We ran rVV10 on tungsten ditelluride (R3m) and found that its min. optical phonon freq. at Γ (imag. as negative) is 116.2 cm⁻¹.
When Y₃Rh₉Sn₃Si₂ (P6̄2m) is calculated with HSE06 + spin-orbit coupling, the σ/τ at zero doping and T = 300 K is 130 ×10¹⁸ per Ω m s, the σ/τ at zero doping and T = 600 K is 140 ×10¹⁸ per Ω m s and the σ/τ at zero doping and T = 900 K is 140 ×10¹⁸ per Ω m s.
We ran HSE06+BSE on CF5NS2 (P-1) and found that its exciton binding energy (lowest direct state) is 3.629 eV.
When Ti₆VRu₅ (Immm) is calculated with r2SCAN, the Ti 3d partial density of states at the Fermi level per eV per Ti atom is 0.43, the V 3d partial density of states at the Fermi level per eV per V atom is 0.65 and the Ru 4d partial density of states at the Fermi level per eV per Ru atom is 0.15.
We ran r2SCAN on KNa2Sc2TiSe6 (P-1) and found that its average volume per atom is 23.4 Å3/atom.
We ran r2SCAN on PbCdSe2 (P4/nmm) and found that its reciprocal of the direction-averaged inverse hole effective mass is 0.291 mₑ.
We ran r2SCAN with HSE06 band edges on a Ga vacancy (V_{Ga}) in ordered Ga₀.₇₅Al₀.₂₅P (P4̄3m) and found that its number of unpaired electrons in the +3 charge state is 0.00, its number of unpaired electrons in the +1 charge state is 0.00, its number of unpaired electrons in the -1 charge state is 2, its number of unpaired electrons in the -2 charge state is 1 and its number of unpaired electrons in the -3 charge state is 0.00.
When BaCaCu₈P₄ (C2/m) is calculated with r2SCAN, the min. Ba–1NN distance is 3.277 Å and the maximum first-shell bond length around barium is 3.520 Å.
We ran r2SCAN+rVV10 on Rb₂Cd₅As₄ (Cmcm) and found that its bulk modulus divided by modulus of rigidity is 2.37, its vl is 3.41 km/s, its transverse acoustic velocity is 1.77 km/s, its Debye velocity is 1.98 km/s, its θD is 197 K and its κph,min is 0.43 W m⁻¹ K⁻¹.
We ran HSE06 on NaLiMnI₃Br (P1) and found that its total magnetic moment per atom is 0.71 μB/atom.
When Ca₂LaInTe₄ (P2/m) is calculated with r2SCAN+rVV10, the root-mean-square displacement of Ca along one axis at 0 K is 0.056 Å, the root-mean-square displacement of La along one axis at 0 K is 0.039 Å, the root-mean-square displacement of In along one axis at 0 K is 0.048 Å and the root-mean-square displacement of Te along one axis at 0 K is 0.042 Å.
We ran r2SCAN on DyCuZnGa₂ (I4mm) and found that its electron-phonon resistivity at 300 K is 14.8 uOhm cm.
We ran HSE06 on LiMgInO₃ (Imm2) and found that its average volume per atom is 10.2 Å3/atom.
We ran PBE0 on BGSe (Pc) and found that its theoretical E_gap is 3.21 eV. Experimentally, BaGa4Se7 (Pc) has a band gap of 2.64 eV.
When Zr₄Cu₃Au (Pmm2) is calculated with r2SCAN, the worst-axis ρ0λ is 22.6 ×10⁻¹⁶ Ω m² and the degree of transport spin polarisation is 0.0 %.
We ran r2SCAN on CaIrSi₂ (Cmcm) and found that its Drude plasma frequency is 4.40 eV, its Fermi velocity vF (rms) is 6.47 ×10⁵ m/s, its ρλ is 17.5 ×10⁻¹⁶ Ω m², its minimum plasma frequency is 3.33 eV, its largest intraband plasma frequency is 5.45 eV and its ρλ along the most favorable axis is 12.2 ×10⁻¹⁶ Ω m².
We ran r2SCAN on Rb₃AlO₃ (C2/m) and found that its volumetric mass density is 4.04 g cm⁻³, its energy relative to the most stable decomposition products is -62 meV atom⁻¹ and its cohesion energy is 4.16 eV per atom.
When AcAg₄Cd₂ (I4/mmm) is calculated with r2SCAN, the formation energy per atom is -0.24 eV per atom.
We ran DD-RSH-CAM on tetragonal rutile tin dioxide and found that its theoretical largest energy gap near the Fermi level is 4.399 eV and its theoretical E_LUMO − E_HOMO is 4.399 eV. Experiment gives it a band gap of 3.5 eV (approximate).
When TlCdSeCl (P3m1) is calculated with HSE06, the theoretical Eg^dir is 2.41 eV, the theoretical SOC-corrected band gap is 2.19 eV and the theoretical Eg^dir (with SOC) is 2.30 eV.
When the Pd/CdZnTe₂(110) interface is calculated with r2SCAN, the interfacial energy is -0.157 J/m2.
We ran HISS on LaPt₂Si₂ (I4/mmm) and found that its theoretical E_gap is 0.00 eV. Experimentally, LaPt2Si2 (P4/nmm) has a band gap of 0 eV (a metal, no gap).
When CaMg₂Ir (Pnma) is calculated with r2SCAN, the reflectivity at 450 nm is 53 %, the reflectivity at 550 nm is 55 %, the reflectivity at 633 nm is 57 % and the reflectivity at 650 nm is 57 %.
When HfNbVMoO6 (R3) is calculated with HSE06 (remark: doubtful: the cells may be in different spin or electronic states, so their differences needn't come from the stated change), the maximum spin magnetic moment on a single atom is 2.554 μ_B.
We ran MACE-MPA-0 (machine-learned potential) on Cd₃Hg₃Se₅Te (C2/m) and found that its Voigt–Reuss–Hill shear modulus is 18.91 GPa, its E_Hill is 49.11 GPa, its VRH Poisson's ratio is 0.299, its longitudinal wave velocity of the polycrystalline aggregate is 2.867 km/s, its isotropic aggregate VS is 1.536 km/s and its Debye temperature derived from elastic moduli is 174.1 K.
When Hf₃Ge (P4₂/n) is calculated with r2SCAN, the number of electrons in occupied 5d states per Hf atom is 3.0, the occupied Hf 5d band center relative to the Fermi level is -1.59 eV, the number of electrons in occupied 4s states per Ge atom is 1.3, the occupied Ge 4s band center relative to the Fermi level is -9.26 eV, the number of electrons in occupied 4p states per Ge atom is 3.1 and the occupied Ge 4p band center relative to the Fermi level is -3.12 eV.
We ran r2SCAN on LiAc2SbS6 (P21/c) and found that its energy above the convex hull is 31 meV atom⁻¹, its cohesion energy is 4.48 eV per atom, its volumetric mass density is 5.43 g cm⁻³ and its E_form (SOC) is -1.582 eV per atom.
When a (100) slab of Ba₆Sn₂NH (Fm3̄m) is calculated with r2SCAN, the γ_surf is 0.61 J/m2.
When a two-dimensional crystal of NbWSSe₃ (Pmn2₁) (1 monolayer) is calculated with OFR2 (remark: doubtful), the electron work function is 5.45 eV.
We ran r2SCAN on SrY₂Ir₂ (I4/mmm) (remark: metallic, and in good metals electrons carry most of the heat) and found that its bulk modulus divided by modulus of rigidity is 3.01, its vl is 3.76 km/s, its transverse acoustic velocity is 1.80 km/s, its Debye velocity is 2.03 km/s, its θD is 205 K and its κph,min is 0.47 W m⁻¹ K⁻¹.
When TiNb₃Mo₄ (Pmmm) is calculated with r2SCAN, the Nb–Mo nearest-neighbor distance is 2.74 Å and the Ti–Mo nearest-neighbor distance is 2.77 Å.
When Ba₈Pt₃Ag₂ (C2/m) is calculated with r2SCAN, the Ba 5d partial density of states at the Fermi level per eV per Ba atom is 0.55, the Pt 5d partial density of states at the Fermi level per eV per Pt atom is 0.045 and the Ag 4d partial density of states at the Fermi level per eV per Ag atom is 0.013.